Simulation summary

## CoBaOS (Cmcm)
r²SCAN results
AFM ordering temperature (T_N): 183 K
magnetic ordering temperature in the mean-field approximation: 483 K
Weiss constant θ: -526 K
expt.: Néel temperature = 222 K (from specific heat and magnetic susceptibility)